According to HSE06 + SOC, BiLaS3 [P2_1/m, No. 11] has a σ/τ (undoped, best-conducting axis, 900 K) of 0.0040 ×10¹⁸ per Ω m s, an undoped electrical conductivity over relaxation time along the second principal axis at 900 K of 0.0015 ×10¹⁸ per Ω m s and a σ_3/τ (undoped, 900 K) of 0.00084 ×10¹⁸ per Ω m s.
At the r2SCAN meta-GGA level, Sr2PdGaN [P21/m] shows a strontium 4d density of states at the Fermi energy per eV per strontium atom of 0.26, a palladium 4d density of states at the Fermi energy per eV per palladium atom of 0.092, a gallium 4s density of states at the Fermi energy per eV per gallium atom of 0.064, a gallium 4p density of states at the Fermi energy per eV per gallium atom of 0.36 and a nitrogen 2p density of states at the Fermi energy per eV per nitrogen atom of 0.16.
According to HSE06 + SOC, hole transport in Al2CaGe2O8 [P-3, No. 147] (remark: The holes are so heavy that they may hop rather than move in bands, which the calculation assumes) has a Seebeck coefficient α for a doping density of 1e+18/cm³ at 900 K of 861 μV/K, a Seebeck coefficient α for a doping density of 1e+19/cm³ at 900 K of 662 μV/K, a Seebeck coefficient α for a doping density of 1e+20/cm³ at 900 K of 464 μV/K and a Seebeck coefficient α for a doping density of 1e+21/cm³ at 900 K of 267 μV/K.
At the MGGAC level, the (100) surface of In4AlP5 [I-4m2] (6.1 Å film) shows a theoretical VBM–CBM gap of 1.04 eV. As measured, Al0.2In0.8P (P63mc) has a band gap of 1.8 eV (nanostructure, 300 K, broad cathodoluminescence peak assigned to the shell).
According to optB88-vdW, N2Sc2Zr [R-3m, No. 166] has a mean density of states in a window of roughly ±0.2 eV centred on E_F of 0.500 states/eV per atom.
At the r2SCAN meta-GGA level, Ag7F31Hf6 [R-3, No. 148] shows an energy above hull (E_hull) of 0.0 meV per atom, a cohesive energy (E_coh) of 5.12 eV/atom, a mass density of 7.38 g/cc and a DFT+SOC formation energy of -3.174 eV/atom.
According to HSE06 hybrid DFT, Al2As3K3O12 [Pna2_1, No. 33] has a theoretical smallest direct band-gap energy E_g,dir of 5.37 eV and a theoretical fundamental gap including spin–orbit effects of 5.37 eV.
At the r²SCAN with HSE06 band edges level, Pb(Bi) in B3BiF12 [P6_3/m, No. 176] (in the growth that favours it most) shows a defect formation energy E^f for a mid-gap Fermi level of -0.76 eV.